Formula  Symmetry  Case  Method  Result  observed
CdZn$_{5}$Se$_{2}$Te$_{4}$  P3m1, no. 156  -  PBEsol  bulk modulus 52 GPa  -
ZnScCrS$_{4}$  Imma, no. 74  -  r2SCAN  principal component of the electric field gradient at the zinc site -0.182 ×10²¹ V/m²; Zn quadrupolar asymmetry parameter η$_{Q}$ 0.41; magnitude of C$_{Q}$(Zn) 0.536 MHz; highest NQR transition frequency for Zn 0.156 MHz; principal component of the electric field gradient at the scandium site -0.84 ×10²¹ V/m²; Sc quadrupolar asymmetry parameter η$_{Q}$ 0.97  -
stannite Cu$_{2}$HgSiTe$_{4}$  -  +0.8% [100] uniaxial strain  evGW0@r2SCAN  calculated VBM–CBM gap 0.5 eV  -
Ni$_{3}$Cd  Pmm2, no. 25  at the lattice parameters of Ni$_{3}$Ag  PBEsol  electronic density of states near the Fermi level (within about 0.2 eV) 1.298 states/eV per atom; average v$_{F}$ 2.000 10⁵ m/s; spin polarization near E$_{F}$ -46.66 %; maximum site-projected spin moment 0.328 Bohr magnetons  -
KCaLaGd2Y2O5Cl6  #8  -  r2SCAN  net spin moment 0.0 μ_B/atom  -
SO$_{2}$ (sulfur(IV) oxide)  Aea2, no. 41  +1% [010] uniaxial strain  G0W0+BSE  E$_{b}$^exc of the direct-exciton ground state 4.121 eV; lowest dipole-allowed exciton energy 3.516 eV; n(589 nm) with excitonic effects 1.513  SO2 (Aea2): refractive index 1.48 (film, at 670 nm, 85 K, two-angle laser interferometry)
TiVW  P4/nmm, no. 129  -  r2SCAN  real part of the dielectric function at 633 nm -2.2; ε″(633 nm) 23  -
CaAc$_{2}$ZrO$_{6}$  P2$_{1}$/c, no. 14  -  r2SCAN shifted to the HSE06 gap  absorption threshold for vertical transitions at α = 1 μm⁻¹ 6.27 eV; calculated onset–gap separation (E$_{onset}$ − E$_{gap}$) 0.19 eV; absorption threshold for vertical transitions at α = 10 μm⁻¹ 6.50 eV; direct absorption coefficient at 589 nm 0.00 per μm; ideal solar cell efficiency η (thickness L = 0.5 μm, direct absorption) 0.0 %  -
Mg$_{4}$ZrN$_{4}$  Cmcm, no. 63  temperature: 300  r2SCAN  LTC in the direction of easiest heat flow at 300 K from the phonon Boltzmann equation at the r2SCAN level 21.98 W/m·K; average LTC at 300 K excluding isotope scattering, from r2SCAN Boltzmann transport calculations 19.65 W/m·K; four-phonon contribution to the total scattering rate of heat-carrying phonons at 300 K (r2SCAN) 2 %; phonon mean-free-path at a normalised accumulated thermal conductivity of 0.5 at 300 K (Peierls–Boltzmann equation, r²SCAN) 92.1 nm; κ$_{L}$ along a at 300 K (BTE, r2SCAN) 18.83 W/m·K; component of the lattice thermal conductivity tensor along b at 300 K (DFT-r2SCAN, BTE) 16.35 W/m·K  -
AgInSe$_{2}$ (silver indium diselenide)  R-3m, no. 166  -  rMS-RPBEl  atomic volume 23 A^3/atom  AgInSe2 (I-42d): volume 27.00 Å³/atom (diffraction)
CdCl$_{2}$(0001) on CdTe(110)  -  -  r2SCAN+rVV10  work of separation (WoS) 0.147 J/m²; d$_{min}$ (film–substrate) 3.67 Å; interfacial dipole shift -0.0350 eV  -
Mg$_{2}$Pd$_{4}$Pt$_{2}$P  I4/mmm, no. 139  -  r2SCAN  real part of the dielectric function at 633 nm -7.0; ε″(633 nm) 15  -
Fe$_{5}$Ni$_{6}$Al  Immm, no. 71  +0.75% [001] uniaxial strain  EAM (force field)  atomic volume 12 A^3/atom  -
NiTi$_{2}$(PO$_{4}$)$_{3}$  R-3c, no. 167  -  HSE06  calculated smallest direct band-gap energy E$_{g}$,dir 0.50 eV  -
Tl$_{2}$Pt(IO$_{3}$)$_{6}$  R-3, no. 148  -  r2SCAN  ⟨q$_{Bader}$⟩(Tl) 0.86 e; ⟨q$_{Bader}$⟩(Pt) 1.72 e; ⟨q$_{Bader}$⟩(I) 2.67 e; ⟨q$_{Bader}$⟩(O) -1.08 e  -
La$_{8}$CoIrPd$_{2}$  P2/m, no. 10  -  r2SCAN  ħω_p 2.31 eV; Fermi velocity v$_{F}$ (rms) 2.87 ×10⁵ m/s; resistivity–mean free path product (ρλ) 28.3 ×10⁻¹⁶ Ω m²; minimum plasma frequency 2.07 eV; largest principal value of ω$_{p}$ 2.70 eV; product of bulk resistivity and mean free path (ρ$_{0λ}$) along the optimal axis 21.0 ×10⁻¹⁶ Ω m²  -